First-principles data

r2SCAN+rVV10 gives the (001) surface of Mg2Cd3Se5 (I-4m2) (ending in half a plane of Cd over Se, Mg, Se, Cd, Se and Mg, from the bulk band edges) a surface ionization potential of 5.98 eV. hybrid DFT (HSE06) predicts that the (0001) surface of alpha-Fe2O3 (R-3c) (ending in Fe over 3 O, from the bulk band edges) has a surface ionization potential of 6.01 eV. As measured, Fe2O3 (hematite (alpha, corundum type), R-3c) has a surface ionisation energy of 6.6 eV (film, photoelectron spectroscopy).